DFT results

compound; space group; case; method; remark; result; measured
La2MgRh4Ge3; P-4m2, tetragonal; -; r2SCAN; -; "electrons per atom (filled shells, Ge 4s) 1.4; band centre from the Fermi level (filled shells, Ge 4s) -9.21 eV; electrons per atom (filled shells, Ge 4p) 2.8; band centre from the Fermi level (filled shells, Ge 4p) -3.42 eV"; -
Sr2PdCu3As4; P-4m2, tetragonal; -; r2SCAN; -; bulk modulus 86 GPa; -
GeSiC; Cm; -; GAM; -; volume 14.4 Å³ per atom; -
Ti2Pd3; Cmcm, orthorhombic; -; r2SCAN; -; resistivity at 300 K 49.0 μΩ cm; -
PrGaO3; Pnma, orthorhombic; -; HSE06 with independent particles; -; "Abbe number on HSE06's bands 46.7; electronic permittivity by independent particles on HSE06's bands 4.03"; -
Ru3Ta on amorphous SiO2; -; -; r2SCAN with HSE06 band edges; "a learned potential made the glass; doubtful"; hole barrier 4.89 eV; -
Fm-3m TiN(100) on Pnma CuSbS2(001); -; -; r2SCAN+rVV10; -; "shortest distance across 2.58 Å; interface dipole -1.74 eV"; -
SrTiO3; Imma, orthorhombic; Sr(i) defect, in the growth regime where the defect forms most readily; r2SCAN with HSE06 band edges; By its imaginary polar vibration the perfect crystal would distort at 0 K, and these numbers are for the undistorted form; formation energy with Fermi level in mid gap 3.45 eV; -
Sc5Fe4Ga; P4/mmm, tetragonal; -; r2SCAN; -; "density 4.942 g/cm³; mean distance to the nearest neighbour 2.789 Å; lattice constant a 3.300 Å; lattice constant c 15.98 Å; mean distance from the Fe site to its 8 nearest neighbours 2.799 Å"; -
Zr3AlO; Cmcm, orthorhombic; -; r2SCAN; -; "surface energy of the lowest termination of the easiest face 1.63 J/m²; work function of the lowest termination of the easiest face 3.78 eV"; -
Cu3AsS4; P-43m, cubic; -; PET-OMat-S (machine-learned potential); -; volume 18.7 Å³ per atom; Cu3AsS4 (Pmn21): volume = 18.27 Å³/atom (diffraction)
Sc2ZrZn5; I4/mmm, tetragonal; -; r2SCAN; metallic, and in good metals electrons carry most of the heat; "bulk over shear modulus 2.40; longitudinal sound speed 4.84 km/s; transverse sound speed 2.51 km/s; mean sound speed 2.81 km/s; Debye temperature 324 K; minimum lattice thermal conductivity 0.83 W/(m K)"; -
Fr2Mn2BrCl5; Amm2; +0.8% uniaxial strain along [100]; r2SCAN+rVV10; not the ground state; volume 29.5 Å³ per atom; -
(100)-oriented Ti2TaW2Mo4 surface; C2/m, monoclinic; 6.4 Å thick; LDA; doubtful: it includes the strain energy of another functional's geometry; surface energy 3.63 J/m²; -
LaAu2; P6/mmm, hexagonal; V(La)^0 defect, lanthanum-rich environment; r2SCAN; -; unrelaxed formation energy 3.88 eV; -
m-ZrO2; -; Ta(Zr) defect; r2SCAN with HSE06 band edges; further charges may be stable; transition level below conduction band (+1/0) 0.90 eV; -